Fd-3m Si(100) on Fm-3m PbSe(100) by r2SCAN+rVV10 with HSE06 band edges => VBO (film relative to the substrate) -0.29 eV
Ba6Po5Se (C2/m) by r2SCAN+rVV10 => Vzz(Se) 0.24 ×10²¹ V/m², EFG asymmetry parameter η at the Se site 0.01
Ag2AlInO4 (C2/m) by LDA (remark: doubtful) => directional harmonic mean hole mass ⟨1/mh*⟩⁻¹ 0.879 m_e
Rh3Al (Pmmn), using the Cu3Al cell parameters by r2SCAN => mean nearest-neighbour distance 2.549 Å, average distance from the Rh site to its 12 nearest neighbors 2.575 Å
BaSi7P10 (P1) by r2SCAN + SOC (remark: The undoped crystal's own electrons and holes change the coefficient by 10 μV/K or more up to 10¹⁸ per cm³ at 900 K, and the second set's often at heavier doping and lower temperature too. Those values hang on the gap, and on giving electrons and holes the same relaxation time. r2SCAN usually makes a gap too narrow. HSE06 gives these bands a gap of 1.38 eV) => undoped thermopower S at 600 K with relaxation time inversely proportional to the DOS -823 μV K⁻¹, undoped thermopower S at 900 K with relaxation time inversely proportional to the DOS -561 μV K⁻¹
Cu6Fe2SnS8 (P-4m2) by r2SCAN => TMF 1470 K, Weiss temperature -1810 K, magnon energy bandwidth 179 meV
Pd5As3 (P4/ncc) by r2SCAN+rVV10 => net magnetic moment μ 0.0 Bohr magnetons per atom
LiAlSe2 (Pmm2) by DSH => median energy of optical transitions 8.047 eV
D03 TaW3 by r2SCAN => V/N 16 Å³/atom
ZnIn2SnO6 (R3) by r2SCAN => calculated minimum direct band gap 1.96 eV, calculated electronic band gap Eg with SOC included 1.89 eV
IrPTe (P213) by r2SCAN + SOC => spin-orbit-induced spin splitting in the valence band 140 meV, conduction band spin-splitting energy 1 meV, conduction-band spin-splitting constant α 0.07 eV Å
monoclinic ZnAs2 by revPBE+D3 => a-axis lattice constant 9.233 Å, cell length b 7.596 Å, c-axis lattice parameter 7.944 Å, interaxial angle β 102.45 degrees [measured: a = 9.287, b = 7.691, c = 8.01 Å (X-ray diffraction, on the paper's own axes)]
Sc11Rh4Al9 (Cmmm) by r2SCAN => width of the hyperbolic frequency range 0.00 eV, interband ε2 averaged over 800–2500 nm 38
VPdPt (Imm2) by r2SCAN => net magnetic moment μ 0.0 Bohr magnetons per atom
C2H6N4O2 (P21/c) by r2SCAN+D3(BJ) => V/N 8 Å³/atom [measured: volume = 7.96 Å³/atom (296 K, diffraction)]
AlAs, biaxial ε∥ = +1.5%, (001) plane by SG4 => strain-induced change in total energy 3.196 meV/atom, mean biaxial stress (tension positive) 1.501 GPa
BaPtAs (P-6m2) by r2SCAN+rVV10 => width of the hyperbolic frequency range 0.53 eV, interband ε2 averaged over 800–2500 nm 9.2
SrPdH4 (Immm), sheared by +3% between the [001] and [100] axes by r2SCAN => εs 11
ordered CdSe0.75S0.25 (Pmn21), S interstitial by r2SCAN+rVV10 with HSE06 band edges => PL FWHM (300 K, electron capture, initial charge +1) 0.31 eV
CaF2 (Fm-3m), La on Ca's site next to interstitial H by PBE0 (remark: La_Ca–H_i(+2) is lower with its parts further apart) => E(2+/0) - E_VBM 5.30 eV
ScIrSi (P-62m) by r2SCAN => free-carrier plasma energy without interband screening 4.37 eV, minimum Drude plasma frequency over polarization directions 1.97 eV, energy of the lowest-lying plasmon 19.10 eV, solar absorptance of an opaque sample 46 %, luminous transmittance of a 10 nm thick film 35 %, width of the hyperbolic frequency range 0.22 eV
amorphous Ge15Te85 by r2SCAN+rVV10 (remark: a learned potential made the glass) => mass density (ρ) 5.548 g cm⁻³, Young's modulus E 19.242 GPa, CN_avg 2.437, average bond length d_avg 2.746 Å, E_form 0.093 eV/atom
beta-LaSc3(BO3)4 (R32) by r2SCAN shifted to the HSE06 gap => ordinary refractive index at 589 nm 1.83, RI at 589 nm (along c) 1.77 [measured: LaSc3(BO3)4 (phase not stated): refractive index = 1.8272 (single crystal, at 1000 nm, along y), refractive index = 1.828 (single crystal, at 1000 nm, along z)]
(11-20)-oriented PtAgBi6 surface (R-3), 10.5-Å-thick slab by PBEsol => surface energy 0.6 J/m2